- Ra3Ag2O4Br2 (space group I4/mmm): rev-vdW-DF2 enthalpy of formation -1.7 eV/atom
- SiSe2 (silicon diselenide) (space group P2_1/c): r²SCAN+rVV10 enthalpy of formation -0.5 eV/atom [measured: SiSe2 (Ibam): formation enthalpy = -180 kJ/mol (298 K, thermochemical tables)]